Calculations on Ag1 Al1 O4 Si1 (I-4) (T/K = 600) with DFT-r2SCAN yield a lattice thermal conductivity κL of 2.3 W/m-K, a lattice thermal conductivity κl in the absence of isotopic disorder of 2.3 W/m-K, a phonon thermal conductivity for a grain size of 100 nm of 2.0 W/m-K, a lattice thermal diffusivity of 0.84 mm²/s, a CV/V of 2.68 MJ/(m³ K) and a Cv-weighted anharmonic phonon linewidth as % of frequency of 5.7.

Calculations on C1 Hf6 Zr2 (R3m) with DFT-r2SCAN yield a calculated band gap Eg of 0.0 eV.

Calculations on orthorhombic perovskite SrHfO3 (Pnma) with DFT-r2SCAN yield a calculated smallest direct band-gap energy Eg,dir of 4.78 eV and a calculated SOC-corrected band gap of 4.67 eV. As measured, SrHfO3 (Pnma) has a band gap of 6.1 eV (film, spectroscopic ellipsometry).

Calculations on K2 Ni2 O3 (I213) with r2SCAN+U yield a bulk modulus of 37 GPa.

With DFT-r2SCAN, we obtain for half-Heusler LiZnAs a formation energy from the elements of -0.6 eV atom⁻¹.

Calculations on the (021) surface of F1 K1 O10 V4 (Cm) with DFT-r2SCAN yield a surface energy σ of 0.3 J/m^2.

With DFT-r2SCAN, we obtain for MgPtCuZn (I-4m2) a mean Bader effective charge QB of Mg of 1.61 e, a mean Bader effective charge QB of Pt of -1.59 e, a mean Bader effective charge QB of Cu of -0.18 e and a mean Bader effective charge QB of Zn of 0.16 e.

Calculations on In4Al2P3Sb2As (R3) (-0.75% biaxial strain in the (10-10) plane) with GW (G₀W₀@r2SCAN) yield a calculated band gap Eg of 0.5 eV.

Calculations on Ag3AuGa4Te8 (Pc) with r2SCAN+rVV10 yield a calculated band gap Eg of 0.6 eV.

With DFT-r2SCAN, we obtain for Cu1 In1 Sc1 (P-62m) a bulk modulus of 94 GPa.

Calculations on Sr3TaO6 (P21/c) with DFT-r2SCAN yield a magnetization of 0.076 T and a spin polarisation P(EF) of -99 %.

With HSE06 + spin-orbit coupling, we obtain for hole transport in C12H8FeN10 (C2/m) a Seebeck coefficient at 300 K and a carrier concentration of 1e+18 cm⁻³ of 729 uV/K, a Seebeck coefficient at 300 K and a carrier concentration of 1e+19 cm⁻³ of 531 uV/K, a Seebeck coefficient at 300 K and a carrier concentration of 1e+20 cm⁻³ of 332 uV/K and a Seebeck coefficient at 300 K and a carrier concentration of 1e+21 cm⁻³ of 132 uV/K.

Calculations on the fluorine vacancy in F8 Sc2 Sr1 (C2/m) (4i site at (0.39, 0, 0.22)) with r2SCAN with HSE06 band edges yield a zero-phonon energy for hole capture at a centre of charge 0 of 7.03 eV, a Franck–Condon relaxation energy on hole trapping by the 0 charge state of 1.74 eV, a mean phonon energy Eph for capture of a hole by the 0 charge state of 46 meV, a lower limit on the Huang–Rhys factor for hole capture by a center of charge 0 of 38.0, a classical nonradiative hole-trapping barrier (defect charge 0 before capture) of 4.01 eV and a luminescence band maximum for radiative capture of a hole by the defect with charge 0 of 5.29 eV.

Calculations on Hf2Ga (P63/mmc) with DFT-r2SCAN yield an imaginary part of the interband dielectric function at 0.5 eV of 27, an imaginary part of the interband dielectric function at 0.75 eV of 16, an imaginary part of the interband dielectric function at 1 eV of 19, an imaginary part of the interband dielectric function at 1.25 eV of 28, an imaginary part of the interband dielectric function at 1.5 eV of 22 and an imaginary part of the interband dielectric function at 2 eV of 18.

With r2SCAN + spin-orbit coupling, we obtain for Mn1 Nb1 O8 P2 (P21/m) a μ₀M_spin of 0.31 T.

With DFT (LDA), we obtain for Co1 Mo7 (R-3m) (remark: not the ground state; doubtful: it includes the strain energy of another functional's geometry) a formation energy from the elements of 0.1 eV atom⁻¹.